formula & symmetry & system & method & remark & volume [Å³ per atom] & experiment \\
\hline
Pd6B & C2/m & ISPIN = 1 & DFT (r2SCAN) & - & 14.0 & - \\
CuZnAl & F-43m & - & DFT (r2SCAN) & - & 15.5 & - \\
Sr2Pt4InBi3 & P-4m2 & - & r2SCAN+rVV10 & - & 24.6 & - \\
Cu2MgGeSe4 & I-42m & - & B3PW91 & - & 23.0 & - \\
Ag2O & Fm-3m & - & MS-PBEl & - & 15.9 & Ag2O (Pn-3m): volume 17.98 Å³/atom (diffraction) \\
ordered Cd0.6Hg0.4Se & I-4m2 & under uniaxial strain of +2% in the [100] direction & hybrid DFT (HSE06) & - & 29.4 & - \\
Gd4PtHg2Ga & Pmmm & under uniaxial strain of -2.25% in the [010] direction & DFT (PBEsol) & - & 23.3 & - \\
CSe2 & P42/mnm & under 2 GPa pressure & CHGNet 0.3.0+D3(BJ) (machine-learned potential) & doubtful: it relaxed to a cell whose proportions differ from the given one's by over 8% & 26.4 & - \\
SrPH & R3m & - & WC & - & 20.0 & - \\
LaMo2SbO9 & C2/c & - & DFT (r2SCAN) & - & 17.1 & - \\
Ho4Rh7Ge6 & Im-3m & - & DFT (r2SCAN) & - & 16.9 & - \\
Cd5SSeTe3 & Cm & - & DFT (PBEsol) & - & 30.8 & - \\
RbLuZnS3 & Cmcm & - & r2SCAN+rVV10 & - & 24.3 & - \\
TiRu4Ge3 & Pmmm & - & mBEEF & - & 13.5 & - \\
InAl3AsPSb2 & Cm & - & SCAN+rVV10 & - & 26.3 & - \\
KCu2TaSe4 & Ama2 & - & r2SCAN+rVV10 & - & 25.3 & volume 25.52 Å³/atom (diffraction) \\